Calculated properties

Compound; Space group; System; Theory; Remark; Coefficient of the T-linear term in the electronic heat capacity [mJ/(mol K²)]; measured
HfNbCoSi₂; I-4m2; -; PBEsol+DMFT; -; 16.735; -
hexagonal iron germanide (FeGe); -; under biaxial strain of -3% in the (10-10) plane; PBEsol+DMFT; -; 29.60; FeGe (P213): Sommerfeld coefficient = 10.6 mJ/(mol K²) (at low temperatures, from the heat capacity, on single crystals)
CoNi5Ga2; I4/mmm; -; PBEsol+DMFT; -; 74.088; -
Sc₃CoNi₂; P4/mmm; -; PBEsol+DMFT; -; 11.166; -
YRh4P3; P4/mmm; -; PBEsol+DMFT; -; 9.136; -
Sc2MnCuC; P4/mmm; -; PBEsol+DMFT; not the ground state; 58.30; -
CaLa₂Co₂; P2/m; -; PBEsol+DMFT; -; 13.680; -
Ba₂WTiO₆; Fm-3m; in the unit cell of Sr₂WTiO₆; PBEsol+DMFT; -; 8.28; -